compound	space group	case	method	remark	result	observed
hexagonal NbPd6Ta	P-6m2, hexagonal	under biaxial strain of -1% in the (11-20) plane	r²SCAN+SOC	-	density of states within about 0.2 eV of the Fermi energy 0.499 states/eV per atom	-
tetragonal Ag4SnZn2	I4/mmm, tetragonal	-	DFT (r2SCAN)	-	shear modulus 12.2 GPa; modulus of elasticity 35.0 GPa; Poisson ratio (ν) 0.43; mass per unit volume 8.92 g/cm3; K 86.5 GPa; universal anisotropy 2.6	-
monoclinic Br2Ga	C2/m, monoclinic	-	DFT (r2SCAN)	doubtful: it includes the strain energy of another functional's geometry	structural energy difference relative to the Cm form -45.96 meV atom⁻¹	-
monoclinic CaLaMgNbO6	Cm, monoclinic	-	DFT (r2SCAN)	has imaginary modes	largest imaginary phonon frequency -101 cm⁻¹; phonon cut-off frequency ν_max 779 cm⁻¹	-
TiRhPdIn	F-43m	-	DFT (r2SCAN)	-	Ti 3d partial density of states at the Fermi level per eV per Ti atom 1.19; Rh 4d partial density of states at the Fermi level per eV per Rh atom 0.86; Pd 4d partial density of states at the Fermi level per eV per Pd atom 0.45; In 5s partial density of states at the Fermi level per eV per In atom 0.039; In 5p partial density of states at the Fermi level per eV per In atom 0.50	-
trigonal Br6CdInPu	P-31c, trigonal	-	r²SCAN+rVV10	-	conduction-band density-of-states effective mass 12 m_e; N_c at 300 K 1e+21 cm^-3; splitting between the lowest CB and the next like-spin CB 0.00 eV; absolute energy difference between the majority- and minority-spin conduction band edges 1.35 eV; valence-band density-of-states effective mass 16 m_e; valence-band effective DOS at 300 K 1.6e+21 cm^-3	-
Ca2ScAsO6	Fm-3m	-	hybrid DFT (HSE06)	-	computed E_g 5.68 eV	-
orthorhombic BaCl4Zn	Pbcn, orthorhombic	at 300 kelvin	r²SCAN+rVV10	-	frequency at 50% cumulative lattice thermal conductivity for 100 nm grains 33 cm⁻¹; frequency at 90% cumulative lattice thermal conductivity for 100 nm grains 99 cm⁻¹	-
orthorhombic RhZnZr	Cmcm, orthorhombic	(001)-oriented surface, half a plane of Zn termination above ZrRh	DFT (r2SCAN)	-	outward relaxation of surface Zn atoms relative to the slab center -0.15 angstrom	-
orthorhombic S3Zr	Cmcm, orthorhombic	-	DFT (LDA)	-	computed E_g 0.86 eV	S3Zr (P21/m): band gap 2.0 eV (roughly, at an unstated temperature)
tetragonal AuHg4Pt3Sc4	P4mm, tetragonal	-	DFT (r2SCAN)	-	compression modulus 120 GPa	-
RuPt4NiGe4	Amm2	-	hybrid DFT (HSE06)	-	average volume per atom 15.2 Å³/atom	-